DFT results

With r2SCAN, harmonic, we obtain for Ba2H3I (space group P-3m1) (element: H) a lowest optical phonon at Γ (negative if imaginary) by r2SCAN of 65 cm⁻¹, a highest phonon at Γ without the LO shift by r2SCAN of 866 cm⁻¹, a lowest phonon among the waves that double the cell (negative if imaginary) by r2SCAN of 37 cm⁻¹, a most imaginary phonon (negative, or 0 if there is none) by r2SCAN of 0 cm⁻¹, a top of the phonon spectrum by r2SCAN of 949 cm⁻¹ and a mean phonon frequency by r2SCAN of 398 cm⁻¹.

As measured, MgO (Fm-3m) has a highest zone-centre phonon of 396.5 cm⁻¹ (rocksalt, single crystal, 295 K, infrared reflectance). Calculations on B1 magnesium oxide with r2SCAN, harmonic yield a lowest optical phonon at Γ (negative if imaginary) by r2SCAN of 399 cm⁻¹, a highest phonon at Γ without the LO shift by r2SCAN of 399 cm⁻¹, a lowest phonon among the waves that double the cell (negative if imaginary) by r2SCAN of 279 cm⁻¹, a most imaginary phonon (negative, or 0 if there is none) by r2SCAN of 0 cm⁻¹, a top of the phonon spectrum by r2SCAN of 719 cm⁻¹ and a mean phonon frequency by r2SCAN of 402 cm⁻¹.

Experimentally, SrF2 (fluorite, Fm-3m) has a highest zone-centre phonon of 383 cm⁻¹ (300 K). With r2SCAN, harmonic, we obtain for strontium fluoride (space group P-62m) a lowest optical phonon at Γ (negative if imaginary) by r2SCAN of 64 cm⁻¹, a highest phonon at Γ without the LO shift by r2SCAN of 392 cm⁻¹, a lowest phonon among the waves that double the cell (negative if imaginary) by r2SCAN of 61 cm⁻¹, a most imaginary phonon (negative, or 0 if there is none) by r2SCAN of 0 cm⁻¹, a top of the phonon spectrum by r2SCAN of 415 cm⁻¹ and a mean phonon frequency by r2SCAN of 213 cm⁻¹.

Calculations on ClF3 (space group Pnma) with r2SCAN+rVV10, harmonic yield a lowest optical phonon at Γ (negative if imaginary) by r2SCAN of -32 cm⁻¹, a highest phonon at Γ without the LO shift by r2SCAN of 737 cm⁻¹, a lowest phonon among the waves that double the cell (negative if imaginary) by r2SCAN of -18 cm⁻¹, a most imaginary phonon (negative, or 0 if there is none) by r2SCAN of -32 cm⁻¹ and a top of the phonon spectrum by r2SCAN of 764 cm⁻¹.

Calculations on LiCu2Ga4 (space group P4/mmm) with r2SCAN, harmonic yield a lowest optical phonon at Γ (negative if imaginary) by r2SCAN of 83 cm⁻¹, a highest phonon at Γ without the LO shift by r2SCAN of 389 cm⁻¹, a lowest phonon among the waves that double the cell (negative if imaginary) by r2SCAN of 48 cm⁻¹, a most imaginary phonon (negative, or 0 if there is none) by r2SCAN of 0 cm⁻¹, a top of the phonon spectrum by r2SCAN of 402 cm⁻¹ and a mean phonon frequency by r2SCAN of 170 cm⁻¹.

With r2SCAN, harmonic, we obtain for Sr3Ge2Sb4 (space group P21/c) a lowest optical phonon at Γ (negative if imaginary) by r2SCAN of 41 cm⁻¹, a highest phonon at Γ without the LO shift by r2SCAN of 249 cm⁻¹, a lowest phonon among the waves that double the cell (negative if imaginary) by r2SCAN of 25 cm⁻¹, a most imaginary phonon (negative, or 0 if there is none) by r2SCAN of 0 cm⁻¹, a top of the phonon spectrum by r2SCAN of 249 cm⁻¹ and a mean phonon frequency by r2SCAN of 115 cm⁻¹.

With r2SCAN, harmonic, we obtain for Li2Zr3N4 (space group R-3m) a lowest optical phonon at Γ (negative if imaginary) by r2SCAN of 104 cm⁻¹, a highest phonon at Γ without the LO shift by r2SCAN of 637 cm⁻¹, a lowest phonon among the waves that double the cell (negative if imaginary) by r2SCAN of 59 cm⁻¹, a most imaginary phonon (negative, or 0 if there is none) by r2SCAN of 0 cm⁻¹, a top of the phonon spectrum by r2SCAN of 637 cm⁻¹ and a mean phonon frequency by r2SCAN of 373 cm⁻¹.